Calculated properties

Crystal & Symmetry & Functional & Result & experimental value \\
\hline
HfTa$_{2}$NbC$_{4}$ & Pmmm & HISS & density of states within about 0.2 eV of the Fermi level 0.247 states/eV per atom & - \\
Mg3HfPt12 & P4/mmm & r2SCAN & mean Bader charge (Mg) 1.66 e; mean Bader charge (Hf) 2.00 e; mean Bader charge (Pt) -0.58 e & - \\
Sr2InOsO6 & P21/c & r2SCAN & largest spin moment within a sphere 1.38 μB; best other order less best altermagnet -1.6 meV per magnetic atom & ordered moment 1.77 μB (for Os, by neutron diffraction) \\
Cs$_{3}$KAg$_{2}$Sb$_{2}$ & Pm & PET-MAD-S 1.6+D3(BJ) (machine-learned potential) & volume 38.7 Å³ per atom & - \\